DFT results

## Hf4VS8Te2 [P3m1]
PBEsol+DMFT results
electronic specific heat coefficient: 56.69 mJ/(mol K²)

## rhombohedral PdF$_3$ [R-3c], +5.4% [1-100]/[11-20] shear strain
PBEsol+DMFT results
electronic specific heat coefficient: 12.832 mJ/(mol K²)

## rhombohedral VHg [R-3m]
PBEsol+DMFT results
remark: not the ground state
electronic specific heat coefficient: 27.16 mJ/(mol K²)

## Ti3In5 [Pmmm]
PBEsol+DMFT results
electronic specific heat coefficient: 15.152 mJ/(mol K²)

## monoclinic ordered Ni$_5$Sn$_{0.5}$Si$_{0.5}$ [C2/m]
PBEsol+DMFT results
electronic specific heat coefficient: 30.618 mJ/(mol K²)

## tetragonal HfNi$_2$Al$_5$ [I4/mmm], -4.5% (001) biaxial strain
PBEsol+DMFT results
electronic specific heat coefficient: 4.720 mJ/(mol K²)

## CaPdNi [Imma]
PBEsol+DMFT results
electronic specific heat coefficient: 9.063 mJ/(mol K²)

## tetragonal V$_2$In [I4/mmm]
PBEsol+DMFT results
electronic specific heat coefficient: 6.966 mJ/(mol K²)

## monoclinic RuNiCo$_4$ [C2/m], with the lattice vectors of RuIrCo$_4$
PBEsol+DMFT results
electronic specific heat coefficient: 164.22 mJ/(mol K²)

## cubic Hf$_2$Co$_6$B [Fm-3m], (111) facet, 12.9 Å thick
PBEsol+DMFT results
electronic specific heat coefficient: 48.357 mJ/(mol K²)

## monoclinic NaNiTiS$_4$ [Cm], under an applied pressure of 2.5 GPa
PBEsol+DMFT results
electronic specific heat coefficient: 9.387 mJ/(mol K²)

## cubic Zr$_2$Mn$_6$B [Fm-3m]
PBEsol+DMFT results
electronic specific heat coefficient: 93.33 mJ/(mol K²)

## FeIn2 [Fmmm]
PBEsol+DMFT results
remark: not the ground state
electronic specific heat coefficient: 57.00 mJ/(mol K²)

## orthorhombic perovskite SrMoO$_3$ [Imma]
PBEsol+DMFT results
electronic specific heat coefficient: 5.915 mJ/(mol K²)
experimental value: Sommerfeld coefficient = 7.9 mJ/(mol K²) (roughly, from the heat capacity, on single crystals)

## RuNiGaAl [Pmmm]
PBEsol+DMFT results
electronic specific heat coefficient: 3.412 mJ/(mol K²)

## tetragonal Sc$_3$RhZn$_2$ [P4/mmm]
PBEsol+DMFT results
electronic specific heat coefficient: 9.978 mJ/(mol K²)